{"formula": "SrLa2Ga2ZrN6", "sg": "Cc", "xc": "r2SCAN+rVV10", "G [GPa]": 56, "modulus of elasticity [GPa]": 140}
{"formula": "cubic TaNi3", "sg": "Pm-3m", "xc": "HSE12", "calculated Eg [eV]": 0.00}
{"formula": "tetragonal Ca4SbPO", "sg": "I4mm", "xc": "DFT (r2SCAN)", "basal-plane hole effective mass [m0]": 0.34, "hole effective mass along [001] [m0]": 2.0}
{"formula": "D019 ZrNi3", "xc": "DFT (r2SCAN)", "ħω_max [meV]": 33}
{"formula": "rhombohedral Li2ZrI6", "sg": "R-3", "xc": "r2SCAN+rVV10", "distance to the convex hull [meV per atom]": 0.0, "cohesive energy Ec [eV atom⁻¹]": 3.21, "mass per unit volume [g/cm^3]": 4.71, "formation energy with SOC [eV atom⁻¹]": -1.202}
{"formula": "Zr3O", "sg": "P6222", "case": "(21-30) surface", "xc": "DFT (PBEsol)", "surface energy σ [J/m²]": 1.97}
{"formula": "ZnCdSe2", "sg": "R3m", "xc": "Stillinger-Weber (force field)", "arithmetic mean of the Voigt and Reuss shear moduli [GPa]": 29.99, "VRH Young's modulus [GPa]": 77.16, "elastic tensor component C11 [GPa]": 112.6, "elastic tensor component C12 [GPa]": 42.92, "elastic tensor component C13 [GPa]": 34.58, "elastic tensor component C33 [GPa]": 95.83}
{"formula": "hexagonal InGaSTe", "sg": "P-6m2", "case": "antimony at the tellurium position (Sb_Te), 1 of 8 replaced", "xc": "vdW-DF2", "remark": "doubtful: the moment doesn't fit the electron count, so bands are partly filled on this k-mesh", "calculated electronic gap between occupied and empty levels [eV]": 0.000}
{"formula": "rhombohedral Ba(NH3)2Br2", "sg": "R-3m", "xc": "r2SCAN+rVV10", "mean atoms-in-molecules (AIM) basin volume for Ba [Å³]": 27.2, "mean atoms-in-molecules (AIM) basin volume for N [Å³]": 16.8, "mean atoms-in-molecules (AIM) basin volume for H [Å³]": 3.6, "mean atoms-in-molecules (AIM) basin volume for Br [Å³]": 36.7}
{"formula": "triclinic Hf7ZrO16", "sg": "P-1", "case": "native zirconium interstitial (Zr_i)", "xc": "r2SCAN with HSE06 band edges", "remark": "further charges may be stable", "300 K emission peak width (FWHM) for capture of a VBM hole by the +3 charge state [eV]": 0.62}
{"formula": "YPd9Zn2", "sg": "P4/mmm", "xc": "DFT (r2SCAN)", "Vzz(Y) [×10²¹ V/m²]": -1.12, "electric field gradient asymmetry η at the yttrium nucleus": 0.00, "Vzz(Zn) [×10²¹ V/m²]": -0.32, "electric field gradient asymmetry η at the zinc nucleus": 0.00, "magnitude of the Zn quadrupole coupling constant [MHz]": 0.944, "Zn NQR frequency ν_NQR (highest line) [MHz]": 0.283}
{"formula": "monoclinic Ba2CaAl2P4", "sg": "C2/m", "case": "calcium-on-barium antisite (Ca_Ba), growth conditions giving the lowest defect formation energy", "xc": "r2SCAN+rVV10 with HSE06 band edges", "defect formation energy at mid-gap [eV]": 0.43}
{"formula": "orthorhombic LiAgSnCl4", "sg": "Imma", "xc": "r2SCAN+rVV10", "mean atoms-in-molecules (AIM) basin volume for Li [Å³]": 3.8, "mean atoms-in-molecules (AIM) basin volume for Ag [Å³]": 19.4, "mean atoms-in-molecules (AIM) basin volume for Sn [Å³]": 21.5, "mean atoms-in-molecules (AIM) basin volume for Cl [Å³]": 31.8}
{"formula": "NaTiBr4", "sg": "P2/m", "xc": "r2SCAN+U+rVV10", "me* [m0]": 15.00}
{"formula": "beta-PbO2", "sg": "P42/mnm", "case": "(110) surface, 10.6 Å film", "xc": "optB86b-vdW", "remark": "doubtful: it includes the strain energy of another functional's geometry", "surface energy σ [J/m²]": 0.96}
{"formula": "HgAuAsS3", "sg": "Cc", "xc": "r2SCAN+rVV10", "atomic volume [A^3/atom]": 22.9}
{"formula": "LaIr2Ge2", "sg": "I4/mmm", "case": "193Ir Mössbauer spectrum", "xc": "DFT (r2SCAN)", "Ir isomer shift δ (vs. Ir metal) [mm/s]": -0.66}
{"formula": "monoclinic Na2TlRhO4", "sg": "P2/m", "xc": "DFT (r2SCAN)", "energy separation ΔE to the next valence band [eV]": 0.41}
{"formula": "tetragonal gadolinium orthovanadate", "sg": "I4_1/a", "experiment": "GdVO4 (I41/amd): linear thermal expansion coefficient 6.06 10⁻⁶/K (303 to 1173 K, high-temperature powder XRD)", "xc": "DFT (r2SCAN)", "mean linear thermal expansivity at 100 K [10⁻⁶/K]": 3.4, "mean linear thermal expansivity at 200 K [10⁻⁶/K]": 5.7, "mean linear thermal expansivity at 300 K [10⁻⁶/K]": 6.8, "mean linear thermal expansivity at 400 K [10⁻⁶/K]": 7.4, "mean linear thermal expansivity at 500 K [10⁻⁶/K]": 7.7, "mean linear thermal expansivity at 700 K [10⁻⁶/K]": 8.0}
{"formula": "trigonal ZnCoPuO6", "sg": "P-31c", "xc": "r2SCAN+U", "average net Bader charge per Zn atom [e]": 1.47, "average net Bader charge per Co atom [e]": 1.50, "average net Bader charge per Pu atom [e]": 2.74, "average net Bader charge per O atom [e]": -0.95}
{"formula": "tetragonal MgCoF4", "sg": "I4_1md", "case": "absolute temperature 300 K", "xc": "r2SCAN+U", "lattice thermal conductivity (κl) along [100] [W/(m K)]": 9.1, "κL,b [W/(m K)]": 9.1, "LTC along the c-axis [W/(m K)]": 13}
{"formula": "orthorhombic TiCu5Au6", "sg": "Immm", "xc": "DFT (r2SCAN)", "Vzz(Ti) [×10²¹ V/m²]": 0.92, "electric field gradient asymmetry η at the titanium nucleus": 0.49, "magnitude of the Ti quadrupole coupling constant [MHz]": 5.51, "Ti NQR frequency ν_NQR (highest line) [MHz]": 1.15}
{"formula": "hexagonal Mg3IrAl3Si2", "sg": "P-62m", "xc": "DFT (r2SCAN)", "compression modulus [GPa]": 94}
{"formula": "Sr6Sn2ON", "sg": "Fm-3m", "xc": "r2SCAN+rVV10", "Vzz(Sr) [×10²¹ V/m²]": -13.1, "electric field gradient asymmetry η at the strontium nucleus": 0.00, "magnitude of the Sr quadrupole coupling constant [MHz]": 96.9, "Sr NQR frequency ν_NQR (highest line) [MHz]": 16.1, "Vzz(Sn) [×10²¹ V/m²]": 0.00, "Vzz(O) [×10²¹ V/m²]": 0.00}
{"formula": "Ba14Rh3Ag6", "sg": "P3m1", "xc": "DFT (r2SCAN)", "heat of formation [eV atom⁻¹]": -0.20}
{"formula": "rhombohedral dilithium cyanamide", "sg": "R-3m", "xc": "hybrid DFT (HSE06)", "heat of formation [eV atom⁻¹]": -0.72}
{"formula": "angelellite (Fe4O3(AsO4)2)", "sg": "P-1", "xc": "r2SCAN+U", "stiffness matrix element C24 [GPa]": 5.3, "stiffness matrix element C25 [GPa]": -0.7, "stiffness matrix element C26 [GPa]": -2.7, "stiffness matrix element C34 [GPa]": 22.4, "stiffness matrix element C35 [GPa]": 6.3, "stiffness matrix element C36 [GPa]": 9.5}
{"formula": "monoclinic HgRuF5", "sg": "C2/c", "xc": "r2SCAN+rVV10", "valence-band separation Ev1 − Ev2 within the VBM spin channel [eV]": 0.01}
{"formula": "orthorhombic Cs2NaLuAs2", "sg": "Ibam", "xc": "r2SCAN+rVV10", "hole effective mass along [001] [m0]": 0.70, "effective mass of holes in the a direction [m0]": 1.1, "mh* (∥ b) [m0]": 23}
{"formula": "open-framework elemental silicon (Si24)", "case": "hydrogen interstitial defect (H_i)", "xc": "hybrid DFT (HSE06)", "(+1/−1) level relative to the valence band maximum [eV]": 0.67, "(+1/−1) level's depth below the conduction band minimum [eV]": 0.36}
{"formula": "tetragonal dibarium magnesium disilicate", "sg": "P-42_1m", "xc": "DFT (r2SCAN)", "remark": "signs depend on the cell's orientation", "ionic contribution to the electro-optic coefficient r41 [pm/V]": 0.27, "ionic contribution to the electro-optic coefficient r63 [pm/V]": 0.15}
{"formula": "Sr3Fe2TeO9", "sg": "P-3c1", "xc": "DFT (r2SCAN)", "antiferromagnetic transition temperature [K]": 514, "MFA critical temperature Tc [K]": 946, "θCW [K]": -1010, "magnon bandwidth W [meV]": 103, "maximum magnon propagation speed [km s⁻¹]": 35, "slowest spin-wave velocity vsw [km s⁻¹]": 26}